First-principles data

Hf<sub>2</sub>AsN in R3m, rhombohedral | r2SCAN meta-GGA | convex hull distance ΔE<sub>hull</sub> 114 meV/atom | energy of cohesion 6.52 eV atom⁻¹ | density of states at the Fermi level 0.07 per eV per atom | band-structure Sommerfeld coefficient γ<sub>band</sub> 0.64 mJ/(mol K²) | ρ<sub>calc</sub> 12.12 g/cm3 | SOC-corrected formation energy -1.418 eV atom⁻¹
ordered CuGa<sub>0.5</sub>Al<sub>0.5</sub>O<sub>2</sub> in P-3m1, trigonal | r2SCAN meta-GGA | phonon entropy S<sub>ph</sub>(50 K) 4.8 J/(mol K) | phonon entropy S<sub>ph</sub>(100 K) 18.4 J/(mol K) | phonon entropy S<sub>ph</sub>(200 K) 47.2 J/(mol K) | phonon entropy S<sub>ph</sub>(298 K) 73.2 J/(mol K) | phonon entropy S<sub>ph</sub>(600 K) 132.0 J/(mol K) | phonon entropy S<sub>ph</sub>(1000 K) 180.0 J/(mol K)
La<sub>4</sub>Sn in Imma, orthorhombic | r2SCAN meta-GGA | convex hull distance ΔE<sub>hull</sub> 69 meV/atom | energy of cohesion 4.17 eV atom⁻¹ | density of states at the Fermi level 1.17 per eV per atom | band-structure Sommerfeld coefficient γ<sub>band</sub> 13.80 mJ/(mol K²) | ρ<sub>calc</sub> 6.92 g/cm3 | SOC-corrected formation energy -0.374 eV atom⁻¹
Nd<sub>3</sub>Ir<sub>4</sub>Ge<sub>13</sub> in Pm-3n, cubic | r2SCAN meta-GGA (remark: 4f levels left out) | convex hull distance ΔE<sub>hull</sub> 77 meV/atom | density of states at the Fermi level 0.37 per eV per atom | band-structure Sommerfeld coefficient γ<sub>band</sub> 17.4 mJ/(mol K²) | ρ<sub>calc</sub> 9.49 g/cm3 | SOC-corrected formation energy -0.499 eV atom⁻¹
ZrCu<sub>12</sub> in I4/mmm, tetragonal | r2SCAN meta-GGA | convex hull distance ΔE<sub>hull</sub> 53 meV/atom | energy of cohesion 4.04 eV atom⁻¹ | density of states at the Fermi level 0.40 per eV per atom | band-structure Sommerfeld coefficient γ<sub>band</sub> 12.3 mJ/(mol K²) | ρ<sub>calc</sub> 8.72 g/cm3
V<sub>6</sub>PtAl<sub>5</sub> in Immm, orthorhombic | r2SCAN meta-GGA | energy of cohesion 4.77 eV atom⁻¹ | density of states at the Fermi level 0.35 per eV per atom | band-structure Sommerfeld coefficient γ<sub>band</sub> 9.8 mJ/(mol K²) | ρ<sub>calc</sub> 6.07 g/cm3 | SOC-corrected formation energy -0.464 eV atom⁻¹
LuNi2B2C in I4/mmm | PBEsol+DMFT | Sommerfeld coefficient γ 9.720 mJ/(mol K²); vs observed: Sommerfeld coefficient 20.58 mJ/(mol K²) (at low temperatures, by heat capacity in 9 T, on a polycrystal)
RbLiHgS<sub>2</sub> in I-4m2, tetragonal | a learned potential, harmonic, at constant volume, on a structure that the potential relaxed and DFT didn't | lattice specific heat C<sub>v</sub> at 298 K (harmonic phonons, ML potential) 115.5 J/(mol K)
Co<sub>2</sub>Pd<sub>2</sub>GaSb in P-6m2, hexagonal | PBEsol+DMFT | Sommerfeld coefficient γ 15.522 mJ/(mol K²)
Y<sub>4</sub>Mg<sub>5</sub>In in C2/m, monoclinic | r2SCAN meta-GGA | convex hull distance ΔE<sub>hull</sub> 23 meV/atom | energy of cohesion 2.96 eV atom⁻¹ | density of states at the Fermi level 0.61 per eV per atom | band-structure Sommerfeld coefficient γ<sub>band</sub> 14.3 mJ/(mol K²) | ρ<sub>calc</sub> 3.73 g/cm3
Mg<sub>14</sub>ZnSb in P-6m2, hexagonal | r2SCAN meta-GGA | convex hull distance ΔE<sub>hull</sub> 68 meV/atom | energy of cohesion 1.78 eV atom⁻¹ | density of states at the Fermi level 0.34 per eV per atom | band-structure Sommerfeld coefficient γ<sub>band</sub> 12.8 mJ/(mol K²) | ρ<sub>calc</sub> 2.50 g/cm3 | SOC-corrected formation energy -0.028 eV atom⁻¹
Ni<sub>2</sub>SnSb in P-6m2, hexagonal, +2.25% biaxial strain in (11-20), no Poisson relaxation | PBEsol+DMFT | Sommerfeld coefficient γ 6.932 mJ/(mol K²)
Ti<sub>2</sub>AgAl<sub>3</sub> in Cmmm, orthorhombic | PBEsol+DMFT | Sommerfeld coefficient γ 8.394 mJ/(mol K²)
Os<sub>11</sub>IrSi<sub>12</sub> in P1, triclinic | r²SCAN, quasi-harmonic to first order, at constant pressure, with the electrons' part, if any | constant-pressure heat capacity C<sub>p</sub> at 300 K computed with the r2SCAN functional 526 J/(mol K)
YCu11Zn in C2/m | r2SCAN meta-GGA | convex hull distance ΔE<sub>hull</sub> 18 meV/atom | energy of cohesion 3.82 eV atom⁻¹ | density of states at the Fermi level 0.32 per eV per atom | band-structure Sommerfeld coefficient γ<sub>band</sub> 10.0 mJ/(mol K²) | ρ<sub>calc</sub> 8.35 g/cm3
amorphous Si₀.₇₂Ca₀.₂₈O₁.₀₁N₀.₄₇ | r²SCAN+rVV10 (remark: a learned potential made the glass) | vibrational entropy (300 K) 1.76 k_B per atom | vibrational zero-point energy 96.1 meV/atom
HfCo4Zn8 in I4/mmm | r2SCAN meta-GGA | convex hull distance ΔE<sub>hull</sub> 25 meV/atom | energy of cohesion 2.95 eV atom⁻¹ | density of states at the Fermi level 0.45 per eV per atom | band-structure Sommerfeld coefficient γ<sub>band</sub> 13.7 mJ/(mol K²) | ρ<sub>calc</sub> 8.93 g/cm3 | SOC-corrected formation energy -0.100 eV atom⁻¹
CaMg4Ge3 in P4/mmm | r2SCAN meta-GGA | coefficient of linear expansion at 300 K averaged over the three principal axes 15.80 10⁻⁶/K | mean Gruneisen parameter ⟨γ⟩ (300 K) 1.483 | Cp (300 K) 190.40 J/(mol K) | entropy S at T = 298.15 K 257.28 J/(mol K)
Sr<sub>3</sub>Cu<sub>2</sub>In<sub>4</sub> in C2/m, monoclinic | r2SCAN meta-GGA | convex hull distance ΔE<sub>hull</sub> 66 meV/atom | energy of cohesion 2.92 eV atom⁻¹ | density of states at the Fermi level 0.47 per eV per atom | band-structure Sommerfeld coefficient γ<sub>band</sub> 10.08 mJ/(mol K²) | ρ<sub>calc</sub> 5.76 g/cm3
CoIr<sub>4</sub>Zn in P4/mmm, tetragonal | PBEsol+DMFT | Sommerfeld coefficient γ 26.508 mJ/(mol K²)
MoBe<sub>22</sub> in Fd-3m, cubic | r2SCAN meta-GGA | convex hull distance ΔE<sub>hull</sub> 21 meV/atom | energy of cohesion 3.93 eV atom⁻¹ | density of states at the Fermi level 0.15 per eV per atom | band-structure Sommerfeld coefficient γ<sub>band</sub> 8.3 mJ/(mol K²) | ρ<sub>calc</sub> 2.53 g/cm3; vs observed: density 2.485 g/cm³ (X-ray density)
VPt<sub>2</sub>Se<sub>4</sub>Te<sub>2</sub> in C2/m, monoclinic | PBEsol+DMFT | Sommerfeld coefficient γ 65.943 mJ/(mol K²)
BaCoP in P4/nmm, tetragonal | r²SCAN+rVV10 | convex hull distance ΔE<sub>hull</sub> 74 meV/atom | energy of cohesion 4.40 eV atom⁻¹ | density of states at the Fermi level 0.46 per eV per atom | band-structure Sommerfeld coefficient γ<sub>band</sub> 3.27 mJ/(mol K²) | ρ<sub>calc</sub> 5.15 g/cm3
CePdIn<sub>4</sub> in Cmcm, orthorhombic | r2SCAN meta-GGA | convex hull distance ΔE<sub>hull</sub> 0.0 meV/atom | energy of cohesion 3.54 eV atom⁻¹ | density of states at the Fermi level 0.36 per eV per atom | band-structure Sommerfeld coefficient γ<sub>band</sub> 5.10 mJ/(mol K²) | ρ<sub>calc</sub> 8.21 g/cm3
LaY2Ni9 in R-3m | r2SCAN meta-GGA | convex hull distance ΔE<sub>hull</sub> 5 meV/atom | energy of cohesion 4.82 eV atom⁻¹ | density of states at the Fermi level 0.81 per eV per atom | band-structure Sommerfeld coefficient γ<sub>band</sub> 22.9 mJ/(mol K²) | ρ<sub>calc</sub> 8.09 g/cm3
SrAg<sub>2</sub>IrBr<sub>8</sub> in P2/m, monoclinic | r²SCAN+rVV10 | convex hull distance ΔE<sub>hull</sub> 31 meV/atom | energy of cohesion 3.17 eV atom⁻¹ | density of states at the Fermi level 0.59 per eV per atom | band-structure Sommerfeld coefficient γ<sub>band</sub> 16.7 mJ/(mol K²) | ρ<sub>calc</sub> 5.61 g/cm3 | SOC-corrected formation energy -0.858 eV atom⁻¹
strontiofluorite (strontium fluoride) (SrF2) | r2SCAN meta-GGA | coefficient of linear expansion at 300 K averaged over the three principal axes 16.32 10⁻⁶/K | mean Gruneisen parameter ⟨γ⟩ (300 K) 1.601 | Cp (300 K) 69.24 J/(mol K) | entropy S at T = 298.15 K 80.19 J/(mol K); vs observed: linear thermal expansion coefficient 19 10⁻⁶/K (300 K), Grüneisen parameter 1.62 (298 K, from thermal expansion, thermal and elastic data), heat capacity 69.9 J/(mol K) (polycrystal, cast), standard entropy 82.13 J/(mol K) (298 K)
Ag<sub>2</sub>CdSiTe<sub>2</sub>Se<sub>2</sub> in C2, monoclinic | r²SCAN+rVV10 | phonon entropy S<sub>ph</sub>(50 K) 79.2 J/(mol K) | phonon entropy S<sub>ph</sub>(100 K) 161.6 J/(mol K) | phonon entropy S<sub>ph</sub>(200 K) 275.2 J/(mol K) | phonon entropy S<sub>ph</sub>(298 K) 349.6 J/(mol K) | phonon entropy S<sub>ph</sub>(600 K) 484.8 J/(mol K) | phonon entropy S<sub>ph</sub>(1000 K) 585.6 J/(mol K)
Ba<sub>2</sub>MgP<sub>2</sub> in Cmc2<sub>1</sub>, orthorhombic | r²SCAN+rVV10 | phonon entropy S<sub>ph</sub>(50 K) 23.0 J/(mol K) | phonon entropy S<sub>ph</sub>(100 K) 64.5 J/(mol K) | phonon entropy S<sub>ph</sub>(200 K) 131.0 J/(mol K) | phonon entropy S<sub>ph</sub>(298 K) 176.5 J/(mol K) | phonon entropy S<sub>ph</sub>(600 K) 261.0 J/(mol K) | phonon entropy S<sub>ph</sub>(1000 K) 324.0 J/(mol K)
MgRuGa in Pmmm, orthorhombic | PBEsol+DMFT | Sommerfeld coefficient γ 4.302 mJ/(mol K²)
Tb<sub>4</sub>Mg<sub>3</sub>Co<sub>2</sub> in P2/m, monoclinic | r2SCAN meta-GGA | convex hull distance ΔE<sub>hull</sub> 3 meV/atom | density of states at the Fermi level 0.68 per eV per atom | band-structure Sommerfeld coefficient γ<sub>band</sub> 14.40 mJ/(mol K²) | ρ<sub>calc</sub> 6.32 g/cm3 | M<sub>tot</sub> (excl. 4f) 0.00 μB per formula unit
AcAuSi in P6<sub>3</sub>/mmc, hexagonal | r2SCAN meta-GGA | convex hull distance ΔE<sub>hull</sub> 0.0 meV/atom | energy of cohesion 4.77 eV atom⁻¹ | density of states at the Fermi level 0.30 per eV per atom | band-structure Sommerfeld coefficient γ<sub>band</sub> 2.10 mJ/(mol K²) | ρ<sub>calc</sub> 9.91 g/cm3 | SOC-corrected formation energy -0.922 eV atom⁻¹